Computed values

crystal & symmetry & system & method & remark & result & experiment \\
\hline
RuRhTe$_4$ & P2$_1$/c & - & r²SCAN & - & modulus of rigidity (G) 68.5 GPa; E 170 GPa; lateral contraction ratio ν 0.24; calculated density 8.77 g cm⁻³; bulk modulus (K) 110 GPa; universal elastic anisotropy (A$_U$) 0.23 & - \\
Au$_2$CsF$_7$ & C2/c & hole-type charge carriers & HSE06+SOC & The holes are so heavy that they may hop rather than move in bands, which the calculation assumes & Seebeck coefficient at 300 K and a carrier concentration of 1e+18 cm⁻³ 706 μV K⁻¹; Seebeck coefficient at 300 K and a carrier concentration of 1e+19 cm⁻³ 508 μV K⁻¹; Seebeck coefficient at 300 K and a carrier concentration of 1e+20 cm⁻³ 311 μV K⁻¹; Seebeck coefficient at 300 K and a carrier concentration of 1e+21 cm⁻³ 125 μV K⁻¹ & - \\
InNi$_4$La$_2$Si$_3$ & P$\bar{4}$m2 & - & r²SCAN & - & volume-normalised absorption cross-section of a small spherical particle in water over 400–700 nm 20 μm²/μm³; volume-normalised absorption cross-section of a small spherical particle in water over 700–1350 nm 7.8 μm²/μm³ & - \\
Sc$_3$SBr$_7$ & P3m1 & - & r2SCAN+rVV10 & - & E above hull 23 meV/atom; crystal binding energy relative to isolated atoms 4.34 eV per atom; calculated density 3.90 g cm⁻³ & - \\
C$_6$H$_{10}$Cu$_2$N$_{20}$ & P2$_1$/c & - & r2SCAN+rVV10 shifted to the HSE06 gap & - & refractive index extrapolated to infinite wavelength 1.87; ion-clamped dielectric constant 3.48; real part of the complex refractive index at 589 nm 1.96; Δn (long-wavelength limit) 0.432; optical birefringence at 589 nm 0.506; photon energy hν at the 1 per micron onset of direct absorption 2.66 eV & - \\
Li$_2$BiCO$_7$P & P2$_1$ & - & r2SCAN+SOC & - & energy separation of the spin-split valence bands 3 meV; conduction-electron spin splitting 69 meV; conduction-band spin-splitting coefficient α 0.90 eV Å & - \\
1T-ZrSe$_2$ & - & electron carriers & r2SCAN+SOC & The undoped crystal's own electrons and holes change the coefficient by 10 μV/K or more up to 10¹⁹ per cm³ at 600 K and up to 10¹⁹ at 900 K, and the second set's often at heavier doping and lower temperature too. Those values hang on the gap, and on giving electrons and holes the same relaxation time. r2SCAN usually makes a gap too narrow. HSE06 gives these bands a gap of 0.80 eV & Seebeck coefficient at 300 K and a carrier concentration of 1e+18 cm⁻³ -564 μV K⁻¹; Seebeck coefficient at 300 K and a carrier concentration of 1e+19 cm⁻³ -367 μV K⁻¹; Seebeck coefficient at 300 K and a carrier concentration of 1e+20 cm⁻³ -184 μV K⁻¹; Seebeck coefficient at 300 K and a carrier concentration of 1e+21 cm⁻³ -70 μV K⁻¹ & - \\
Cs$_2$Mg(SO$_4$)$_2$·6H$_2$O & P2$_1$/c & - & r²SCAN & - & effective mass of electrons 0.51 mₑ & - \\
CoMgY$_3$ & P$\bar{1}$ & - & r²SCAN & - & N(E$_F$) 0.87 per eV per atom & - \\
In$_8$Ca & I4/mmm & - & r²SCAN & - & real part of the dielectric constant at a wavelength of 633 nm -40; dielectric loss factor ε″ at 633 nm wavelength 24 & - \\
SrAs$_2$S$_4$ & Cc & - & r2SCAN+rVV10 shifted to the HSE06 gap & - & theoretical absorption threshold measured from the band-gap energy 0.20 eV; photon energy hν at the 10 per micron onset of direct absorption 2.94 eV; α$_{dir}$(589 nm) 0.00 per μm; photovoltaic efficiency limit of a 0.5 μm film from direct optical transitions 8.6 % & - \\
GaCuNiSr & R3m & - & r²SCAN & - & ρλ figure of merit along the worst transport axis 36.2 ×10⁻¹⁶ Ω m² & - \\
Ge$_{10}$Sn$_3$SiC$_2$ & Cm & +2.4% uniaxial strain parallel to [010] & SevenNet-l3i5 (machine-learned potential) & - & elastic strain energy 1.927 meV/atom; longitudinal stress in uniaxial tension (+) or compression (−) 1.149 GPa & - \\
Co2O(AsO4) & Pnnm & - & r2SCAN+U & - & average volume of cobalt atoms by Bader partitioning 9.3 Å³; average volume of arsenic atoms by Bader partitioning 7.7 Å³; average volume of oxygen atoms by Bader partitioning 14.2 Å³ & - \\
ZnGeAs$_2$ (100)/BeTe (100) junction, fit 2 & - & - & r2SCAN+rVV10 with HSE06 band edges & not checked against measurements & valence band step from BeTe to ZnGeAs$_2$ 0.13 eV; conduction band step from BeTe to ZnGeAs$_2$ -1.24 eV & - \\
InPtSr$_2$O$_6$ & P2$_1$/c & - & r²SCAN & - & local magnetic moment on Pt 0.32 μB & - \\
C$_2$H$_4$N$_2$O$_4$ & P$\bar{1}$ & - & r2SCAN+rVV10 & - & 24 component of the elastic stiffness tensor in Voigt notation 1.3 GPa; 25 component of the elastic stiffness tensor in Voigt notation 1.0 GPa; 26 component of the elastic stiffness tensor in Voigt notation -10.6 GPa; 34 component of the elastic stiffness tensor in Voigt notation -5.5 GPa; 35 component of the elastic stiffness tensor in Voigt notation -2.5 GPa; 36 component of the elastic stiffness tensor in Voigt notation 3.0 GPa & - \\
La2HfO4 & P3m1 & - & r²SCAN & - & calculated density 7.06 g cm⁻³; energy above the convex hull of competing phases 83 meV/atom; crystal binding energy relative to isolated atoms 7.06 eV per atom; DOS(E$_F$) 0.07 per eV per atom & - \\
Fe$_2$CaSi$_4$O$_{12}$ & C2 & - & r2SCAN+U & - & 46 component of the elastic stiffness tensor in Voigt notation 2.7 GPa & - \\
β-SnAg$_8$Se$_6$ & - & - & HSE & - & theoretical min. direct gap 0.84 eV; theoretical energy gap including spin-orbit interaction 0.80 eV; theoretical minimum direct band gap with spin-orbit coupling 0.80 eV & band gap = 0.82 eV \\
PdSe2Br6 & P-1 & at 4 GPa & HSE06+D3 & without LO-TO splitting & maximum zone-center phonon frequency (no LO-TO splitting) 305 cm⁻¹ & - \\
monoclinic ordered Sr0.5Ca1.5Si0.5Ge0.5 & Cm & - & MACE-MPA-0+D3(BJ) (machine-learned potential) & - & speed of sound (shear waves, polycrystal) 2.701 km/s; θ$_D$ from the mean sound velocity 295.4 K & - \\
HfSiO4 & I41/amd & C migration by the interstitial mechanism, zircon-type, charge +4 & HSE & - & migration barrier along [0 0 1] 2.06 eV & - \\
U$_2$CeBa$_3$O$_9$ & P3m1 & - & r2SCAN+U shifted to the HSE06 gap & - & theoretical absorption threshold measured from the band-gap energy 0.24 eV; photon energy hν at the 10 per micron onset of direct absorption 5.59 eV; α$_{dir}$(589 nm) 0.47 per μm; photovoltaic efficiency limit of a 0.5 μm film from direct optical transitions 16.7 % & - \\